DFT results

Calculations on NaAgO (space group I4/mmm) with hybrid DFT (HSE06) yield a theoretical band gap of 2.4 eV. With DFT-PBEsol, we obtain for MgTi2Pd3 (space group P4/mmm) a lowest optical phonon at the zone centre (negative if imaginary) of 79.18 cm⁻¹. With DFT (r2SCAN), we obtain for A15 V3Si (space group Pm-3n) a colour CIELAB (L*) of 81, a colour CIELAB (a*) of 1 and a colour CIELAB (b*) of 0.00. Calculations on the Y-Pd-In-Sn compound Y2Pd4InSn3 (space group P-4m2) with DFT (r2SCAN) yield a volume of 22 Å³ per atom. With r²SCAN+rVV10, we obtain for Sr2SiTe2Se2 (space group P21/m) a mean electron mass of 0.44 electron masses. With r²SCAN+rVV10, we obtain for a-Sn21.7Ge9.3Zn3.4O65.5 (remark: a learned potential made the glass) a harmonic heat capacity (100 K) of 0.173 J/(g K), a harmonic heat capacity (150 K) of 0.256 J/(g K), a harmonic heat capacity (200 K) of 0.321 J/(g K), a harmonic heat capacity (250 K) of 0.371 J/(g K), a harmonic heat capacity (300 K) of 0.409 J/(g K) and a harmonic heat capacity (400 K) of 0.458 J/(g K). In experiments on Tb3Fe5O12 (Ia-3d), the saturation moment per atom is 0.91 μB (garnet). Calculations on TbIG (Tb3Fe5O12) with r²SCAN+D4 (remark: 4f moments left out) yield a net moment of 0.2 μB per atom. Calculations on Rb2LiPO4 (space group Cmc21) (gap: HSE06, wavelength: 589, thickness: 500) with r²SCAN+rVV10 with independent particles and HSE06's gap, where absorption reaches 1 per μm (remark: 1.37 eV above the gap) yield a photon energy at which absorption reaches 1 per μm of 7.90 eV. With hybrid DFT (HSE06), we obtain for the barium ruthenium indium oxide Ba2RuInO6 (space group Fm-3m) (remark: not the ground state; without LO-TO splitting) a top optical phonon of 785 cm⁻¹. With DFT (r2SCAN), we obtain for Nd4FeOS6 (space group P63mc) an other spins edge below the valence band top of 0.54 eV and an other spins edge above the conduction band bottom of 1.63 eV. Calculations on the Sc-Ag-Sn compound Sc3Ag2Sn (space group Cmmm) with DFT (r2SCAN) yield an electrons per atom (filled shells, Sn 5p) of 3.4 and a band centre from the Fermi level (filled shells, Sn 5p) of -2.79 eV. With DFT-PBEsol, we obtain for the Pd-Au-In compound PdAuIn2 (space group P-3m1) (remark: without LO-TO splitting) a top optical phonon of 196 cm⁻¹. Calculations on the Sr-Mg-In compound Sr8Mg2In (space group Imm2) with DFT (r2SCAN) yield a volume of 44 Å³ per atom. With DFT (r2SCAN), we obtain for the (1 1 0) face of scandium ruthenium silicide Sc4Ru3Si (space group P4/mmm) (slab thickness = 11.4 Å) a mean distance to the nearest neighbour of 2.693 Å, a distance between the film's outermost nuclei of 9.798 Å and a shortest distance between two atoms of 2.579 Å. With r²SCANh, we obtain for the zinc titanium molybdenum oxide Zn3Ti4Mo3O20 (space group P2/c) an electronic permittivity of 5.49, a lowest optical vibration at Γ of 29 cm⁻¹ and a highest vibration at Γ, with the longitudinal shift of 915 cm⁻¹. Calculations on C8H24La2O20P4 (space group P-1) with r²SCAN+rVV10 yield a hole mass (at 2° from [111]) of 15 m_e. Calculations on the Ba-Sr-Ca compound Ba4Sr9Ca2 (space group P-1) with DFT (r2SCAN) yield a theoretical band gap of 0.0 eV. Calculations on the (0 1 1) face of strontium rhodium oxide SrRh2O4 (space group Pmmn) (a half-occupied layer of O termination above Sr, from the bulk band edges) with DFT (r2SCAN) yield a surface ionization energy of 4.5 eV. Calculations on GeSiC (space group Imm2) (-1.5% uniaxial strain along [100]) with vdW-DF3-opt2 yield a density of states within about 0.2 eV of the Fermi level of 0.116 states/eV per atom, an energy relative to the unstrained cell of 2.383 meV/atom and a uniaxial stress, positive in tension of -2.626 GPa. With r²SCAN+rVV10, we obtain for Ho2MgSe4 (space group Fd-3m) an electrons per atom (filled shells, Ho 5d) of 1.8, an electrons per atom (filled shells, Se 4p) of 4.9 and a band centre from the valence band top (filled shells, Se 4p) of -1.80 eV. With SevenNet-l3i5 (machine-learned potential), we obtain for Sn2Ge5Se3Te4 (space group Cm) (remark: without LO-TO splitting) a top optical phonon of 169 cm⁻¹. As measured, K3Cu3Th2S7 (Cmcm) has an optical gap of 2.49 eV (at an unstated temperature, by optical spectroscopy). With DFT (r2SCAN), we obtain for K3Cu3Th2S7 (space group Cmcm) a r2SCAN gap without the coupling of 1.61 eV. Calculations on the yttrium palladium gold germanide Y2Pd3AuGe4 (space group P-4m2) with DFT (r2SCAN) yield a density of 8.76 g/cm³. With r²SCAN+rVV10, we obtain for TlH2I (space group Pmmn) an electron mass within layers of 0.30 m_e, an electron density of states mass of 1.3 m_e, an effective density of conduction states at 300 K of 3.5e+19 per cm³, a distance to the next conduction band of 0.00 eV, a hole mass of 0.58 m_e and a hole mass within layers of 0.39 m_e.